Simulation summary

Within r²SCAN, In4PAs2Sb (P-42m) is found to have a volume of 29 Å³ per atom.
LaAlO3 (Imma) was studied in PET-OMat-S (machine-learned potential), where its volume equals 11 Å³ per atom. As measured, LaAlO3 (Pm-3m) has a volume of 11.11 Å³/atom (diffraction).